Calculations on tetragonal Sr4SbAs2 [#122] with r2SCAN+rVV10 yield an atomic volume of 31.6 Å³/atom. Calculations on orthorhombic ZnRu2Te5 [#44] with r2SCAN+rVV10 yield an atomic volume of 24.1 Å³/atom. With r2SCAN, we obtain for trigonal Sr2Al7 [#164] an atomic volume of 21.9 Å³/atom. Calculations on AsSeI [C2/m] with MACE-MPA-0+D3(BJ) (machine-learned potential) yield an atomic volume of 29.4 Å³/atom. When AsSeI (P21/c) is measured, the volume is 30.09 Å³/atom (diffraction). Calculations on monoclinic Y2PdGe [#11] with r2SCAN yield an atomic volume of 23.0 Å³/atom. Calculations on C2H6Zn [P21/c] with LDA yield an atomic volume of 8.3 Å³/atom. Calculations on orthorhombic La3MoS6 [#58] with HSE06+D3 yield an atomic volume of 21.8 Å³/atom. With r2SCAN, we obtain for orthorhombic EuCa2Zn2 [#65] an atomic volume of 30.0 Å³/atom. Calculations on orthorhombic V2O5 [#59] with HSE06+D3 yield an atomic volume of 12.5 Å³/atom. In the lab, it shows a volume of 12.80 Å³/atom (292 K, diffraction). With r2SCAN, we obtain for tetragonal UPd5Al2 [#139] an atomic volume of 16.1 Å³/atom. Calculations on tetragonal Ca2AuCu4As3 [#115] (+1.2% (001) biaxial strain) with PET-OMAD-S (machine-learned potential) yield an atomic volume of 17.4 Å³/atom. Calculations on TiTa3B8 [P6/mmm] with r2SCAN yield an atomic volume of 9.0 Å³/atom. With PET-OMat-S (machine-learned potential), we obtain for tetragonal CaUSi4 [#119] (superlattice with a 1 + 1 repeat) an atomic volume of 18.9 Å³/atom. Calculations on Sr3MgRu2O9 [P-3m1] with r2SCAN yield an atomic volume of 12.2 Å³/atom. With PBEsol, we obtain for trigonal BaTh5P4 [#164] an atomic volume of 28.5 Å³/atom. Calculations on tetragonal HfNbSn4 [#140] with r2SCAN yield an atomic volume of 23.7 Å³/atom. Calculations on triclinic K2In2IBr5 [#1] with HISS+SOC yield an atomic volume of 38.2 Å³/atom. With r2SCAN, we obtain for orthorhombic Sr2Pd5Zn5 [#47] an atomic volume of 18.3 Å³/atom. Calculations on trigonal Ta2WSiC4 [#156] with r2SCAN yield an atomic volume of 12.9 Å³/atom. With PET-OMAD-S (machine-learned potential), we obtain for Sc4Tl4Te7Se [R3m] an atomic volume of 29.6 Å³/atom. With PBEsol, we obtain for cubic ordered Ta0.5Nb0.5Co3 [#225] (+3% (110) biaxial strain) an atomic volume of 12.0 Å³/atom. With HSE06, we obtain for Mg3Hg3Se4Te2 [P3m1] (at 1 GPa) an atomic volume of 29.4 Å³/atom. Calculations on orthorhombic Mg2AuIn [#65] with PET-OMat-S (machine-learned potential) yield an atomic volume of 20.2 Å³/atom. Calculations on hexagonal Fe6BP2 [#189] with r2SCAN yield an atomic volume of 10.4 Å³/atom.